Calculated properties

crystal & space group & functional & result & experiment \\
\hline
CuAuSe3S & #11 & r2SCAN shifted to the HSE06 gap & refractive index at long wavelengths 3.72; electronic permittivity 13.8; refractive index at 589 nm 4.56; birefringence at long wavelengths 0.651; birefringence at 589 nm 2.087; onset of direct absorption at 1 per μm 1.28 eV & - \\
Ca6Si2NH & #14 & r2SCAN shifted to the HSE06 gap & refractive index at long wavelengths 3.22; electronic permittivity 10.4; refractive index at 589 nm 4.02; birefringence at long wavelengths 0.022; birefringence at 589 nm 0.116; onset of direct absorption at 1 per μm 1.39 eV & - \\
C11H9N5S & #2 & r2SCAN+rVV10 shifted to the HSE06 gap & refractive index at long wavelengths 1.91; electronic permittivity 3.64; refractive index at 589 nm 2.05; birefringence at long wavelengths 0.668; birefringence at 589 nm 0.884; onset of direct absorption at 1 per μm 2.54 eV & - \\
TlAlO2 & #155 & r2SCAN shifted to the HSE06 gap & refractive index at long wavelengths 2.20; electronic permittivity 4.86; refractive index at 589 nm 2.31; birefringence at long wavelengths 0.076; birefringence at 589 nm 0.102; Abbe number 15 & - \\
Cs2BaCd2O4 & #12 & r2SCAN shifted to the HSE06 gap & refractive index at long wavelengths 1.90; electronic permittivity 3.62; refractive index at 589 nm 1.97; birefringence at long wavelengths 0.142; birefringence at 589 nm 0.166; Abbe number 16 & - \\
C14H24AuKN2O6S2 & P-1 & r2SCAN+rVV10 shifted to the HSE06 gap & refractive index at long wavelengths 1.68; electronic permittivity 2.81; refractive index at 589 nm 1.70; birefringence at long wavelengths 0.187; birefringence at 589 nm 0.208; Abbe number 36 & - \\
C6H4AgNO2 & P21/c & r2SCAN+rVV10 shifted to the HSE06 gap & refractive index at long wavelengths 1.87; electronic permittivity 3.49; refractive index at 589 nm 1.92; birefringence at long wavelengths 0.324; birefringence at 589 nm 0.358; Abbe number 24 & - \\
La2Te4SO14 & P-1 & r2SCAN shifted to the HSE06 gap & refractive index at long wavelengths 1.95; electronic permittivity 3.79; refractive index at 589 nm 1.99; birefringence at long wavelengths 0.104; birefringence at 589 nm 0.115; Abbe number 30 & - \\
CsAgUSe3 & #63 & r2SCAN+rVV10 shifted to the HSE06 gap & refractive index at long wavelengths 2.38; electronic permittivity 5.65; refractive index at 589 nm 2.61; birefringence at long wavelengths 0.251; birefringence at 589 nm 0.453; onset of direct absorption at 1 per μm 2.21 eV & - \\
wurtzite SiC & - & r2SCAN shifted to the HSE06 gap & refractive index at long wavelengths 2.50; electronic permittivity 6.23; refractive index at 589 nm 2.56; birefringence at long wavelengths 0.057; birefringence at 589 nm 0.065; Abbe number 32 & refractive index 2.6686 (2H, at 500 nm), electronic permittivity 6.51 (in the basal plane, long-wavelength limit of Cauchy fit to measured indices); SiC (phase not stated): size of the birefringence 0.043 (visible) \\
LiVP2O7 & #4 & r2SCAN+U shifted to the HSE06 gap & refractive index at long wavelengths 1.66; electronic permittivity 2.75; refractive index at 589 nm 1.68; birefringence at long wavelengths 0.040; birefringence at 589 nm 0.047; Abbe number 38 & - \\
RbLiNbBr6 & #163 & r2SCAN+rVV10 shifted to the HSE06 gap & refractive index at long wavelengths 1.91; electronic permittivity 3.66; refractive index at 589 nm 1.87; birefringence at long wavelengths 0.022; birefringence at 589 nm 0.044; onset of direct absorption at 1 per μm 1.58 eV & - \\
RbYS2 & R-3m & r2SCAN+rVV10 shifted to the HSE06 gap & refractive index at long wavelengths 2.13; electronic permittivity 4.53; refractive index at 589 nm 2.22; birefringence at long wavelengths 0.076; birefringence at 589 nm 0.095; Abbe number 16 & - \\
LiSr2TaN3F & #61 & r2SCAN shifted to the HSE06 gap & refractive index at long wavelengths 2.14; electronic permittivity 4.59; refractive index at 589 nm 2.22; birefringence at long wavelengths 0.041; birefringence at 589 nm 0.043; Abbe number 21 & - \\
monoclinic GeAs & - & r2SCAN+rVV10 shifted to the HSE06 gap & refractive index at long wavelengths 3.63; electronic permittivity 13.2; refractive index at 589 nm 4.28; birefringence at long wavelengths 0.040; birefringence at 589 nm 0.614; onset of direct absorption at 1 per μm 1.31 eV & - \\
EuGeF6 & Fm-3m & r2SCAN shifted to the HSE06 gap & refractive index at long wavelengths 1.42; electronic permittivity 2.02; refractive index at 589 nm 1.47; onset of direct absorption at 1 per μm 2.45 eV; theoretical onset above band gap 0.01 eV; onset of direct absorption at 10 per μm 3.38 eV & - \\
Sr3Ti2O5F4 & #139 & r2SCAN shifted to the HSE06 gap & refractive index at long wavelengths 1.97; electronic permittivity 3.88; refractive index at 589 nm 2.03; birefringence at long wavelengths 0.155; birefringence at 589 nm 0.189; Abbe number 21 & - \\
KCN4HO5 & Cc & r2SCAN shifted to the HSE06 gap & refractive index at long wavelengths 1.70; electronic permittivity 2.89; refractive index at 589 nm 1.74; birefringence at long wavelengths 0.274; birefringence at 589 nm 0.291; Abbe number 23 & - \\
gamma-CuMoO4 & #2 & r2SCAN shifted to the HSE06 gap & refractive index at long wavelengths 2.19; electronic permittivity 4.80; refractive index at 589 nm 2.27; birefringence at long wavelengths 0.235; birefringence at 589 nm 0.301; Abbe number 18 & - \\
C12H10O2 & P-1 & r2SCAN+rVV10 shifted to the HSE06 gap & refractive index at long wavelengths 1.82; electronic permittivity 3.30; refractive index at 589 nm 1.87; birefringence at long wavelengths 0.447; birefringence at 589 nm 0.510; Abbe number 22 & - \\
gamma-Fe2WO6 & - & r2SCAN+U shifted to the HSE06 gap & refractive index at long wavelengths 2.42; electronic permittivity 5.87; refractive index at 589 nm 2.58; birefringence at long wavelengths 0.088; birefringence at 589 nm 0.118; Abbe number 11 & - \\
NiSc2B4O10 & P21/c & r2SCAN+U shifted to the HSE06 gap & refractive index at long wavelengths 1.88; electronic permittivity 3.52; refractive index at 589 nm 1.90; birefringence at long wavelengths 0.047; birefringence at 589 nm 0.050; Abbe number 53 & - \\
C6H12N2S2 & #14 & r2SCAN+rVV10 shifted to the HSE06 gap & refractive index at long wavelengths 1.77; electronic permittivity 3.14; refractive index at 589 nm 1.80; birefringence at long wavelengths 0.117; birefringence at 589 nm 0.129; Abbe number 40 & - \\
cubic perovskite RbCdF3 & - & r2SCAN shifted to the HSE06 gap & refractive index at long wavelengths 1.50; electronic permittivity 2.24; refractive index at 589 nm 1.51; Abbe number 76; onset of direct absorption at 1 per μm 7.00 eV; theoretical onset above band gap 1.77 eV & - \\